Calculated properties

According to DFT-r2SCAN, Zn₄Au₃AgBa₂ (P4̄m2) has a calculated E_gap of 0.00 eV. At the DFT-r2SCAN level, Pt₄Ni₄Mn (I4/mmm) shows a 11 component of the elastic stiffness tensor in Voigt notation of 356 GPa, a 12 component of the elastic stiffness tensor in Voigt notation of 108 GPa, a 13 component of the elastic stiffness tensor in Voigt notation of 177 GPa, a 33 component of the elastic stiffness tensor in Voigt notation of 307 GPa, a 44 component of the elastic stiffness tensor in Voigt notation of 130 GPa and a 66 component of the elastic stiffness tensor in Voigt notation of 61.3 GPa. At the r2SCAN+U level, Ni7(TeO3)6Cl2 (R-3) shows an electron effective mass of 6.20 m₀. At the PBEsol+U level, calcium zinc oxysulfide (CaZnOS) (P6₃mc) shows a lowest ω_opt(Γ) (< 0 if imaginary) of 72.67 cm-1. According to r2SCAN+rVV10, Np₂HgRb₂Se₆ (C2/m) has a maximum spin moment within an atomic sphere of 3.01 μ_B. At the DFT-r2SCAN level, Ga₈As₇N (F4̄3m) shows an incompressibility of 77 GPa. According to r2SCAN+rVV10, C₆H₄CuNO₂ (Fdd2) has an a-axis hole mass mh,a of 2.1 m₀ and a c-axis hole effective mass of 7.1 m₀. According to DFT-r2SCAN, ThTeO₅ (C2/c) has an energy above hull (E_hull) of 0.0 meV/atom, a cohesive energy of 5.57 eV/atom, a crystallographic density Dx of 7.03 g/cm³ and a SOC-corrected formation energy of -2.359 eV/atom. At the DFT-r2SCAN level, PdRhFe₄ (F4̄3m) shows a total magnetic moment per atom of 2.04 μB per atom. According to DFT-r2SCAN, Li₇N₂Cl (R3̄m) has an electric field gradient (EFG) Vzz at nitrogen nuclei of 0.76 ×10²¹ V/m², an EFG asymmetry parameter η at the N site of 0.00, a magnitude of the N quadrupole coupling constant of 0.377 MHz, a N NQR frequency ν_NQR (highest line) of 0.283 MHz, an electric field gradient (EFG) Vzz at chlorine nuclei of 0.88 ×10²¹ V/m² and an EFG asymmetry parameter η at the Cl site of 0.00. At the DFT-HSE06 level, K3Ho3US8 (R-3m) (remark: 4f levels left out) shows a calculated direct gap Eg^dir of 2.78 eV. According to r2SCAN+rVV10, C₇H₅Br₂O₂Re (P2₁/m) has a magnitude of the O quadrupole coupling constant of 0.430 MHz, an O NQR frequency ν_NQR (highest line) of 0.121 MHz, an electric field gradient (EFG) Vzz at bromine nuclei of 49.2 ×10²¹ V/m², an EFG asymmetry parameter η at the Br site of 0.06, a magnitude of the Br quadrupole coupling constant of 367 MHz and a Br NQR frequency ν_NQR (highest line) of 184 MHz. According to DFT-r2SCAN, chalcopyrite cadmium germanium phosphide (I4̄2d) has a volume of 22.5 Å³/atom. Measurements on CdGeP2 (I-42d) find a volume of 22.15 Å³/atom (diffraction). At the PET-OMAD-S (machine-learned potential) level, ZnPt₃CaSr (R3m) (10 GPa) shows a lowest ω_opt(Γ) (< 0 if imaginary) of 81.91 cm-1. At the r2SCAN with HSE06 band edges level, a N-for-O substitution in SrBa₂SeO₆ (Fm3̄m) (under the most favorable growth conditions for the defect) shows a ΔEf(q = +1) with the Fermi energy at the VBM of 3.12 eV, a ΔEf(q = 0) with the Fermi energy at the VBM of 4.46 eV and a ΔEf(q = -1) with the Fermi energy at the VBM of 6.75 eV. According to DFT-HSE06, Mg on Ga's site next to interstitial Ga in beta-Ga2O3 (C2/m) has a trap level Et − Ev (2+/0) of 4.16 eV and a trap depth Ec − Et (2+/0) of 0.02 eV. According to DFT-r2SCAN, InAg₄Sr₅ (P4/mmm) has an avg. Bader vol. (Sr) of 21.6 Å3, an avg. Bader vol. (Ag) of 38.0 Å3 and an avg. Bader vol. (In) of 44.3 Å3. At the B3PW91 level, the neutral O interstitial in RhCdF₆ (R3̄) (cell size N_atoms = 32) shows a calculated energy of the lowest unoccupied state relative to the highest occupied state of 2.301 eV, a net magnetic moment of the simulation cell (spin only) of 4 μ_B and a largest single-site spin moment (m_max) of 0.774 μ_B. According to DFT-r2SCAN, Pt₄Sr₂GeSb₃ (P4̄m2) has an absorption cross section per unit volume of a small sphere in water from 400 to 700 nm of 26 μm²/μm³ and an absorption cross section per unit volume of a small sphere in water from 700 to 1350 nm of 7.0 μm²/μm³. At the PBEsol+DMFT level, Cu₃Cr (I4/mmm) (same cell size and shape as CrAu₃) shows a highest long-lived on-site d-electron moment in the paramagnetic (PM) phase of 4.545 μ_B and a highest instantaneous on-site magnetic moment of the d electrons of 4.599 μ_B. At the DFT-r2SCAN level, the (110) surface of SrTiVO5 (C2/c) (ending in O over SrV) shows a workfunction of 3.67 eV. At the DFT-r2SCAN level, RhSbSe (Pca21) shows a B/G of 1.63, a speed of sound (longitudinal) of 5.16 km s⁻¹, a vt of 3.00 km s⁻¹, an average speed of sound of 3.32 km s⁻¹, a Debye temperature of 364 K and a minimum lattice thermal conductivity of 0.84 W/(m·K). At the r2SCAN+rVV10 level, AuSbF2 (P-1) shows a total magnetic moment per atom of 0.00 μB per atom. According to r2SCAN+rVV10, a-Ga₁₄.₂Si₁₀.₂W₆.₈In₂.₇O₆₆.₁ (remark: a learned potential made the glass; the cells have voids; this method failed its lab check; its conductivities tend to be low) has a kAF (T = 300 K) of 0.548 W/(m·K) and a thermal diffusivity α at 300 K of 0.273 mm²/s. At the DFT-r2SCAN level, a self-trapped electron in Cu2B2SeS3 (C2) (remark: no self-trapped carrier was found) shows a self-trapping energy of 0.00 eV. At the DFT-r2SCAN level, Bi2Cu2ZrO4S2 (I4/mmm) shows a 11 component of the elastic stiffness tensor in Voigt notation of 223 GPa, a 12 component of the elastic stiffness tensor in Voigt notation of 117 GPa, a 13 component of the elastic stiffness tensor in Voigt notation of 71.4 GPa, a 33 component of the elastic stiffness tensor in Voigt notation of 161 GPa, a 44 component of the elastic stiffness tensor in Voigt notation of 38.1 GPa and a 66 component of the elastic stiffness tensor in Voigt notation of 92.6 GPa. At the SevenNet-0 (machine-learned potential) level, Mg2Cu2BiSb (P-4m2) shows an incompressibility of 65 GPa. According to DFT-r2SCAN, α-aluminium fluoride (R3̄c) has a 11 component of the elastic stiffness tensor in Voigt notation of 119 GPa, a 12 component of the elastic stiffness tensor in Voigt notation of -44.4 GPa, a 13 component of the elastic stiffness tensor in Voigt notation of 34.3 GPa, a 33 component of the elastic stiffness tensor in Voigt notation of 190 GPa, a 44 component of the elastic stiffness tensor in Voigt notation of 86.4 GPa and a 14 component of the elastic stiffness tensor in Voigt notation of -32.0 GPa. According to RPBE, FeLa₄Sb₂S₁₀ (Pbcm) has a ΔEf of -1.32 eV/atom. According to DFT-r2SCAN, GaCdAsS (R3m) has a lattice contribution to the thermal conductivity along a at 300 K (Boltzmann transport, r2SCAN functional) of 14.70 W/(m·K), a lattice thermal cond. κ_latt ∥ b (T = 300 K, r2SCAN, Boltzmann eq.) of 14.70 W/(m·K), a lattice contribution to the c-axis thermal conductivity at 300 K from Boltzmann transport theory at the r2SCAN level of 12.13 W/(m·K), a phonon mean free path at 50% cumulative lattice thermal conductivity at 300 K (BTE, r2SCAN) of 107.9 nm, an isotope-pure κph at T = 300 K, averaged over directions (BTE, r2SCAN) of 14.31 W/(m·K) and a τ_4ph⁻¹/τ_tot⁻¹ for heat-carrying modes (r2SCAN-BTE, T = 300 K) of 15.2 %. According to r2SCAN+rVV10, PtNa₂Br₅ (Cmcm) has a number of 5d electrons per platinum atom in filled states of 8.5, a mean energy of the filled platinum 5d states measured from the Fermi level of -3.37 eV, a number of 4p electrons per bromine atom in filled states of 5.4 and a mean energy of the filled bromine 4p states measured from the Fermi level of -2.86 eV. At the DFT-r2SCAN level, a N-for-O substitution (site 1 of 3) in Al₃Ga₂O₈ (C2/m) (1 of 16 replaced) shows an a-axis length of 9.858 angstrom, a b-axis length of 5.735 angstrom, a c-axis length of 4.865 angstrom, a mean dopant-site bond length (CN = 4) of 1.988 angstrom and a per-atom volume change ΔV/V0 of 1.137 %.